Simulation summary

Task: estimate the PBEsol+DMFT result for PdAg (space group Pmmn) (in the AuAg lattice).
Answer: electronic specific heat coefficient 1.358 mJ/(mol K²)

Q: What does r²SCAN, harmonic give for B3C17 (space group R-3)?
A: The ω_upper/ω_lower of the lowest phonon gap (r2SCAN, 1 if none) is 1.01, the zero-point vibrational energy (ZPVE) from the r2SCAN meta-GGA is 167.6 meV per atom and the phonon entropy at 298 K calculated with r2SCAN is 64 J/(mol K).

Task: estimate the harmonic phonons in HSE06 (as a correction to r²SCAN's) result for zircon (ZrSiO4).
Answer: high-to-low edge ratio of the lowest-lying vibrational band gap with the HSE06 hybrid functional (1 for a gapless spectrum) 1.06, HSE06 zero-point energy 89.4 meV per atom, S_vib (298 K, HSE06) 84.6 J/(mol K) and heat capacity at 298 K in the harmonic approximation (HSE06) 98.4 J/(mol K)
In the lab, it shows a standard entropy of 84 J/(mol K) (zircon, 298 K) and a heat capacity of 101 J/(mol K) (zircon, 294 to 324 K).

Q: What does r²SCAN give for Ba2PtIn6 (space group P-3m1)?
A: The E_hull is 92 meV per atom, the cohesive energy E_c is 3.23 eV atom⁻¹, the density of states at the Fermi level is 0.57 per eV per atom, the bare electronic specific heat coefficient γ is 12.15 mJ/(mol K²), the D_calc is 7.51 g cm⁻³ and the formation energy per atom including spin-orbit coupling is -0.550 eV atom⁻¹.

Q: What does r²SCAN give for La3In2Ga3O12 (space group Ia-3d)?
A: The S_vib(50 K) is 26 J/(mol K), the S_vib(100 K) is 104 J/(mol K), the S_vib(200 K) is 274 J/(mol K), the S_vib(298 K) is 418 J/(mol K), the S_vib(600 K) is 724 J/(mol K) and the S_vib(1000 K) is 970 J/(mol K).

Task: estimate the r²SCAN result for Ag2Zn3Al4 (space group P3m1).
Answer: E_hull 92 meV per atom, cohesive energy E_c 2.66 eV atom⁻¹, density of states at the Fermi level 0.29 per eV per atom, bare electronic specific heat coefficient γ 6.03 mJ/(mol K²) and D_calc 6.00 g cm⁻³

Q: What does PBEsol+DMFT give for NiCo4 (space group I4/mmm)?
A: The electronic specific heat coefficient is 65.45 mJ/(mol K²).

Task: estimate the r²SCAN result for Hf3Pd2Cu (space group P4/mmm).
Answer: E_hull 95 meV per atom, cohesive energy E_c 5.63 eV atom⁻¹, density of states at the Fermi level 0.89 per eV per atom, bare electronic specific heat coefficient γ 12.60 mJ/(mol K²), D_calc 12.77 g cm⁻³ and formation energy per atom including spin-orbit coupling -0.437 eV atom⁻¹

Task: estimate the PBEsol+DMFT result for Nb3Cd2 (space group Fmmm).
Answer: electronic specific heat coefficient 6.805 mJ/(mol K²)

Task: estimate the r²SCAN+rVV10, harmonic, at constant volume result for SrGa2S4 (space group Cccm).
Answer: harmonic heat capacity at 298 K by r2SCAN 157.5 J/(mol K)

Q: What does r²SCAN+rVV10 give for non-crystalline 63.9SiO2-19Na2O-17B2O3 (mol%) (remark: a learned potential made the glass)?
A: The phonon entropy S_ph (T = 300 K) is 1.96 k_B per atom and the zero-point energy is 100 meV per atom.

Task: estimate the PBEsol+DMFT result for ReFePd (space group P3m1) (in the ReFeNi lattice).
Answer: electronic specific heat coefficient 7.836 mJ/(mol K²)

Q: What does r²SCAN+rVV10, harmonic, at constant volume give for (SF3)(BF4) (space group R3)?
A: The harmonic heat capacity at 298 K by r2SCAN is 156.6 J/(mol K).

Task: estimate the PBEsol+DMFT result for Nb2Au3 (space group I4/mmm).
Answer: electronic specific heat coefficient 9.200 mJ/(mol K²)

Q: What does PBEsol+DMFT give for VSCl (space group C2/m) (under uniaxial strain of -0.8% in the [010] direction)?
A: The electronic specific heat coefficient is 12.219 mJ/(mol K²).

Q: What does r²SCAN give for Sc12Ni5Sb (space group Immm)?
A: The E_hull is 0.0 meV per atom, the cohesive energy E_c is 4.55 eV atom⁻¹, the density of states at the Fermi level is 0.78 per eV per atom, the bare electronic specific heat coefficient γ is 33.1 mJ/(mol K²), the D_calc is 4.47 g cm⁻³ and the formation energy per atom including spin-orbit coupling is -0.435 eV atom⁻¹.

Q: What does r²SCAN+U give for MgNi2TeO6 (space group P21/c)?
A: The isochoric molar heat capacity at 50 K is 22 J/(mol K), the isochoric molar heat capacity at 100 K is 70 J/(mol K), the isochoric molar heat capacity at 200 K is 145 J/(mol K), the isochoric molar heat capacity at 298 K is 186 J/(mol K), the isochoric molar heat capacity at 600 K is 230 J/(mol K) and the isochoric molar heat capacity at 1000 K is 242 J/(mol K).

Task: estimate the r²SCAN result for Pd9ZnSb2 (space group P4/mmm).
Answer: E_hull 25 meV per atom, cohesive energy E_c 4.01 eV atom⁻¹, density of states at the Fermi level 0.27 per eV per atom, bare electronic specific heat coefficient γ 7.7 mJ/(mol K²), D_calc 11.2 g cm⁻³ and formation energy per atom including spin-orbit coupling -0.381 eV atom⁻¹

Q: What does r²SCAN+U give for Mn12O5F19 (space group P1)?
A: The E_hull is 57 meV per atom, the density of states at the Fermi level is 0.22 per eV per atom, the bare electronic specific heat coefficient γ is 18.7 mJ/(mol K²) and the D_calc is 4.20 g cm⁻³.

Q: What does PET-OMAD-S (machine-learned potential) give for SrGa2P2 (space group P6_3/mmc)?
A: The third-law entropy at 298.15 K is 156.15 J/(mol K).

Task: estimate the PBEsol+DMFT result for MoCr2Ge (space group Ama2).
Answer: electronic specific heat coefficient 8.736 mJ/(mol K²)

Task: estimate the PET-OMAD-S (machine-learned potential) result for YScO3 (space group R3c).
Answer: wavenumber of the lowest-lying optical phonon at the Brillouin zone centre (negative if imaginary) 164.7 1/cm, average linear CTE at 300 K 6.908 10⁻⁶/K, α_⊥c(300 K) 5.188 10⁻⁶/K, linear thermal expansion coefficient parallel to the c axis at 300 K 10.35 10⁻⁶/K, average Grüneisen parameter at 300 K 1.140 and isobaric heat capacity C_p at T = 300 K 100.00 J/(mol K)

Q: What does PET-OMAD-S (machine-learned potential) give for In2GaAlAs4 (space group P-4m2)?
A: The wavenumber of the lowest-lying optical phonon at the Brillouin zone centre (negative if imaginary) is 47.08 1/cm, the average linear CTE at 300 K is 4.821 10⁻⁶/K, the average Grüneisen parameter at 300 K is 0.559, the isobaric heat capacity C_p at T = 300 K is 187.12 J/(mol K) and the third-law entropy at 298.15 K is 284.48 J/(mol K).

Q: What does harmonic phonons in HSE06 (as a correction to r²SCAN's) give for inverse spinel magnesium gallate (MgGa2O4) (space group Imma)?
A: The S_vib (298 K, HSE06) is 106.4 J/(mol K), the heat capacity at 298 K in the harmonic approximation (HSE06) is 126.7 J/(mol K), the high-to-low edge ratio of the lowest-lying vibrational band gap with the HSE06 hybrid functional (1 for a gapless spectrum) is 1, the maximum HSE06 phonon frequency at Γ (no NAC) is 741 1/cm, the wavenumber of the largest imaginary mode at the HSE06 level (written as negative, 0 if absent) is 0 1/cm and the lowest HSE06 optical phonon frequency at Γ (negative if imaginary) is 146 1/cm.
In the lab, MgGa2O4 (alloy, Fd-3m) shows a highest zone-centre phonon of 744 cm⁻¹ (Raman).